| Compound | Space group | System | measured | Functional | Remark | Result |
|---|---|---|---|---|---|---|
| In2SnSe | I-42d | - | - | r2SCAN+rVV10 | - | E_above_hull 54 meV/atom; atomization energy per atom 3.15 eV/atom; total density of states (TDOS) at EF 0.002 per eV per atom; unrenormalized Sommerfeld coefficient γ0 0.024 mJ/(mol K²); density ρ 5.45 g cm⁻³; energy of formation including the spin-orbit interaction -0.283 eV/atom |
| NiPdAs4 | P21/c | - | - | r²SCAN | - | E_above_hull 20 meV/atom; atomization energy per atom 3.66 eV/atom; total density of states (TDOS) at EF 0.20 per eV per atom; unrenormalized Sommerfeld coefficient γ0 2.82 mJ/(mol K²); density ρ 7.54 g cm⁻³ |
| cubic copper oxyselenite (Cu2O(SeO3)) | - | - | - | r²SCAN | - | molar heat capacity at constant volume at 50 K 28.0 J/(mol K); molar heat capacity at constant volume at 100 K 64.4 J/(mol K); molar heat capacity at constant volume at 200 K 110.6 J/(mol K); molar heat capacity at constant volume at 298 K 135.8 J/(mol K); molar heat capacity at constant volume at 600 K 162.4 J/(mol K); molar heat capacity at constant volume at 1000 K 170.1 J/(mol K) |
| amorphous Ti0.62Bi0.17Te0.21O1.92 | - | - | - | r2SCAN+rVV10 | a learned potential made the glass | S_vib(300 K) 2.48 k_B per atom; E_ZPE 68.0 meV/atom |
| LaCu5P3 | Cmcm | - | - | r²SCAN | - | E_above_hull 2 meV/atom; atomization energy per atom 4.24 eV/atom; total density of states (TDOS) at EF 0.25 per eV per atom; unrenormalized Sommerfeld coefficient γ0 5.40 mJ/(mol K²); density ρ 6.79 g cm⁻³ |
| amorphous Hf0.31Al0.3Si0.21Y0.18O1.76 | - | - | - | r2SCAN+rVV10 | a learned potential made the glass | S_vib(300 K) 2.08 k_B per atom; E_ZPE 81.1 meV/atom |
| LiPdGa2 | Fm-3m | - | - | r²SCAN | - | E_above_hull 8 meV/atom; atomization energy per atom 3.36 eV/atom; total density of states (TDOS) at EF 0.20 per eV per atom; unrenormalized Sommerfeld coefficient γ0 1.92 mJ/(mol K²); density ρ 7.37 g cm⁻³ |
| Y2PdPt2 | P4/mbm | - | - | r²SCAN | - | E_above_hull 76 meV/atom; atomization energy per atom 5.87 eV/atom; total density of states (TDOS) at EF 0.42 per eV per atom; unrenormalized Sommerfeld coefficient γ0 5.00 mJ/(mol K²); density ρ 10.78 g cm⁻³; energy of formation including the spin-orbit interaction -1.091 eV/atom |
| La2Ni2Al | Immm | - | - | r²SCAN | - | E_above_hull 24 meV/atom; atomization energy per atom 4.55 eV/atom; total density of states (TDOS) at EF 0.75 per eV per atom; unrenormalized Sommerfeld coefficient γ0 8.85 mJ/(mol K²); density ρ 6.72 g cm⁻³ |
| orthorhombic CoTe2 | Pnnm | - | heat capacity = 75.24 J/(mol K) (298.15 K, adiabatic-shield calorimetry) | r2SCAN, quasi-harmonic to first order, at constant pressure, with the electrons' part, if any | - | heat capacity at constant pressure at 300 K (r2SCAN) 73.8 J/(mol K) |
| TiTe3 (titanium tritelluride) | P4/mmm | under biaxial strain of +2% in the (110) plane, other dimensions fixed | - | PBEsol+DMFT | - | electronic specific-heat coefficient γ 85.36 mJ/(mol K²) |
| Pu3F8 | Pm-3m | - | - | r²SCAN | - | E_above_hull 71 meV/atom; atomization energy per atom 5.52 eV/atom; total density of states (TDOS) at EF 0.76 per eV per atom; unrenormalized Sommerfeld coefficient γ0 19.8 mJ/(mol K²); density ρ 7.81 g cm⁻³; energy of formation including the spin-orbit interaction -3.934 eV/atom |
| Nb2SiB | P6_3/mmc | - | - | PBEsol+DMFT | - | electronic specific-heat coefficient γ 4.776 mJ/(mol K²) |
| Sr3Ge2Sb4 | P2_1/c | - | - | r2SCAN, harmonic, at constant volume | - | constant-volume heat capacity at 298 K (r2SCAN, harmonic approximation) 217.8 J/(mol K) |
| V2Ir3Al | P4/mmm | - | - | r²SCAN | - | E_above_hull 27 meV/atom; atomization energy per atom 6.44 eV/atom; total density of states (TDOS) at EF 0.57 per eV per atom; unrenormalized Sommerfeld coefficient γ0 8.04 mJ/(mol K²); density ρ 14.28 g cm⁻³; energy of formation including the spin-orbit interaction -0.710 eV/atom |
| Sr(NO3)2 | Pa-3 | - | standard entropy = 195 J/(mol K) (cubic) | r²SCAN | - | vibrational entropy at 50 K 20.7 J/(mol K); vibrational entropy at 100 K 65.7 J/(mol K); vibrational entropy at 200 K 138.6 J/(mol K); vibrational entropy at 298 K 189.9 J/(mol K); vibrational entropy at 600 K 304.2 J/(mol K); vibrational entropy at 1000 K 405.0 J/(mol K) |
| Ba4InNb3O12 | Im-3m | - | - | r²SCAN | - | E_above_hull 67 meV/atom; atomization energy per atom 6.18 eV/atom; total density of states (TDOS) at EF 0.26 per eV per atom; unrenormalized Sommerfeld coefficient γ0 12.4 mJ/(mol K²); density ρ 6.67 g cm⁻³ |
| Ti2Os4ZnSi | R-3m | element: Zn | - | r2SCAN, harmonic, at constant volume | - | constant-volume heat capacity at 298 K (r2SCAN, harmonic approximation) 183.2 J/(mol K) |
| AuPd3 | I4/mmm | - | - | PBEsol+DMFT | - | electronic specific-heat coefficient γ 17.100 mJ/(mol K²) |
| amorphous tin-oxygen (33.3 at.% Sn and 66.7 at.% O) | - | - | - | r2SCAN+rVV10 | a learned potential made the glass | S_vib(300 K) 2.36 k_B per atom; E_ZPE 69.0 meV/atom |
| BaSrLa2 | P4mm | - | - | r²SCAN | - | E_above_hull 81 meV/atom; atomization energy per atom 2.85 eV/atom; total density of states (TDOS) at EF 0.94 per eV per atom; unrenormalized Sommerfeld coefficient γ0 8.92 mJ/(mol K²); density ρ 4.35 g cm⁻³ |
| Mn4Co11Ga5 | R-3m | - | - | r²SCAN | - | E_above_hull 0.0 meV/atom; atomization energy per atom 4.17 eV/atom; total density of states (TDOS) at EF 0.44 per eV per atom; unrenormalized Sommerfeld coefficient γ0 20.6 mJ/(mol K²); density ρ 8.73 g cm⁻³ |
| TaCrC | P3m1 | - | - | PBEsol+DMFT | - | electronic specific-heat coefficient γ 3.720 mJ/(mol K²) |
| BaRu2O8 | C2/m | - | - | r²SCAN | - | molar heat capacity at constant volume at 50 K 81 J/(mol K); molar heat capacity at constant volume at 100 K 138 J/(mol K); molar heat capacity at constant volume at 200 K 187 J/(mol K); molar heat capacity at constant volume at 298 K 213 J/(mol K); molar heat capacity at constant volume at 600 K 252 J/(mol K); molar heat capacity at constant volume at 1000 K 265 J/(mol K) |
| Ir4Co | I4/m | - | - | PBEsol+DMFT | - | electronic specific-heat coefficient γ 20.815 mJ/(mol K²) |
| RhBi3 | Pnma | - | density = 11.34 g/cm³ (powder, 293 K, annealed at 250 C, immersion in CCl4) | r2SCAN+rVV10 | - | E_above_hull 41 meV/atom; atomization energy per atom 3.50 eV/atom; total density of states (TDOS) at EF 0.52 per eV per atom; unrenormalized Sommerfeld coefficient γ0 4.96 mJ/(mol K²); density ρ 11.24 g cm⁻³; energy of formation including the spin-orbit interaction -0.088 eV/atom |
| TiPdBi | I4/mmm | - | - | r²SCAN | - | E_above_hull 5 meV/atom; atomization energy per atom 4.09 eV/atom; total density of states (TDOS) at EF 0.61 per eV per atom; unrenormalized Sommerfeld coefficient γ0 4.32 mJ/(mol K²); density ρ 9.93 g cm⁻³; energy of formation including the spin-orbit interaction -0.363 eV/atom |
| TiZnIn2 | P4/mmm | - | - | PBEsol+DMFT | - | electronic specific-heat coefficient γ 3.808 mJ/(mol K²) |
| A15 Nb3Au | - | -3.6% isotropic strain within the (001) plane | unstrained Nb3Au (A15, Pm-3n): Sommerfeld coefficient = 22.84 mJ/(mol K²) | PBEsol+DMFT | - | electronic specific-heat coefficient γ 17.812 mJ/(mol K²) |
| Fe4Co3 | I4/mmm | - | - | r²SCAN | - | E_above_hull 7 meV/atom; atomization energy per atom 4.89 eV/atom; total density of states (TDOS) at EF 0.36 per eV per atom; unrenormalized Sommerfeld coefficient γ0 6.02 mJ/(mol K²); density ρ 8.27 g cm⁻³ |
| AgSn2Bi | P4/mmm | - | - | r2SCAN+rVV10 | - | E_above_hull 177 meV/atom; atomization energy per atom 2.98 eV/atom; total density of states (TDOS) at EF 0.53 per eV per atom; unrenormalized Sommerfeld coefficient γ0 5.00 mJ/(mol K²); density ρ 9.10 g cm⁻³; energy of formation including the spin-orbit interaction 0.177 eV/atom |
| Pr2Fe17N3 | R-3m | - | - | r²SCAN | - | E_above_hull 90 meV/atom; total density of states (TDOS) at EF 0.34 per eV per atom; unrenormalized Sommerfeld coefficient γ0 17.8 mJ/(mol K²); density ρ 7.45 g cm⁻³; total magnetic moment μ_tot excluding 4f electrons 44.92 μB per formula unit |